cubic Laves phase YRh2 was studied in r2SCAN+D3, where its volume per atom equals 17 Å^3/atom. In experiments on it, the volume is 17.49 Å³/atom (diffraction).
Within DFT-PBEsol, CoAl8 (I4/mmm) is found to have a volume per atom of 15 Å^3/atom.
Within revPBE, tetragonal TbB4 (P4/mbm, No. 127) is found to have a volume per atom of 10 Å^3/atom. As measured, TbB4 (P4/mbm) has a volume of 10.25 Å³/atom (diffraction).
Within DFT-PBEsol, tetragonal La3O4At (P4/mmm, No. 123) is found to have a volume per atom of 21 Å^3/atom.
Within r2SCAN+rVV10, monoclinic CH3NH3AsO2·H2O (P21, No. 4) is found to have a volume per atom of 9 Å^3/atom. As measured, it has a volume of 9.49 Å³/atom (100 K, diffraction).
Within DFT-r2SCAN, triclinic Ba13Bi11O36 (P-1, No. 2) is found to have a volume per atom of 17 Å^3/atom.
BaYAgTe3 (Cmcm) was studied in DFT-HSE06, where its volume per atom equals 33 Å^3/atom. As measured, it has a volume of 31.42 Å³/atom (diffraction).
Ta3NbCr8 (P-4m2) was studied in MS-PBEl, where its volume per atom equals 14 Å^3/atom.
orthorhombic Y2Pt2In (Cmmm, No. 65) was studied in DFT-r2SCAN, where its volume per atom equals 23 Å^3/atom.
cubic Ag2Sb (Fm-3m, No. 225) was studied in r2SCAN+D3(BJ)-ATM, where its volume per atom equals 23 Å^3/atom.
Within DFT-r2SCAN, orthorhombic Rb2KNaO2 (Ibam, No. 72) is found to have a volume per atom of 20 Å^3/atom.
tetragonal U2Co2Al (P4/mbm, No. 127) was studied in DFT-r2SCAN, where its volume per atom equals 17 Å^3/atom.
Hf2PdP2 (P63/mmc) was studied in DFT-r2SCAN, where its volume per atom equals 17 Å^3/atom.
Within DFT-r2SCAN, cubic CrSnO4 (P213, No. 198) is found to have a volume per atom of 14 Å^3/atom.
Within HSEsol, tetragonal Y2ScMg (P4mm, No. 99) is found to have a volume per atom of 28 Å^3/atom.
Within r2SCAN+rVV10, rhombohedral K3SbSeS3 (R3c, No. 161) is found to have a volume per atom of 29 Å^3/atom.
orthorhombic SrPtIn4 (Pmma, No. 51) was studied in DFT-r2SCAN, where its volume per atom equals 25 Å^3/atom.
tetragonal C3Si5 (I-42m, No. 121) was studied in HISS, where its volume per atom equals 12 Å^3/atom.
Within DFT-r2SCAN, cubic Sr2Si (Fm-3m, No. 225) is found to have a volume per atom of 37 Å^3/atom. In experiments on Sr2Si (Pnma), the volume is 33.35 Å³/atom (diffraction).
Within DFT (LDA), tetragonal CdHg4Se2Te3 (I-4m2, No. 119) is found to have a volume per atom of 30 Å^3/atom.
hexagonal K18SbP5 (P-6m2, No. 187) was studied in r2SCAN+rVV10, where its volume per atom equals 36 Å^3/atom.
Sr3CaLa2Te6 (C2/m) was studied in r2SCAN+rVV10, where its volume per atom equals 35 Å^3/atom.
Within r2SCAN+rVV10, tetragonal Ba2Zn4Mn2As2Te5 (I-4m2, No. 119) is found to have a volume per atom of 28 Å^3/atom.
Within r2SCAN+U+rVV10, NaIn3Cr2Cl9 (C2/m) is found to have a volume per atom of 24 Å^3/atom.
triclinic C12H17NO4 (P-1, No. 2) was studied in r2SCAN+rVV10, where its volume per atom equals 8 Å^3/atom.
Within DFT (LDA), hexagonal Sc2Ge (P63/mmc, No. 194) is found to have a volume per atom of 18 Å^3/atom.
Within r2SCAN+rVV10, tetragonal Cd2TeSe (P-4m2, No. 115) is found to have a volume per atom of 31 Å^3/atom.
Within DFT-r2SCAN, Sc2PtAg (P4/mmm) is found to have a volume per atom of 19 Å^3/atom.
Within DFT-HSE06, tetragonal MgZrF6 (P4/mmm, No. 123) ((001) in-plane biaxial strain of +2.4%) is found to have a volume per atom of 18 Å^3/atom.
orthorhombic Hf3Ni4Si4 (Immm, No. 71) was studied in DFT-r2SCAN, where its volume per atom equals 14 Å^3/atom.
tetragonal Mn2AlGe (I4mm, No. 107) was studied in DFT-HSE06, where its volume per atom equals 13 Å^3/atom.
tetragonal Cs2TlI4 (I4/mmm, No. 139) was studied in r2SCAN+rVV10, where its volume per atom equals 50 Å^3/atom.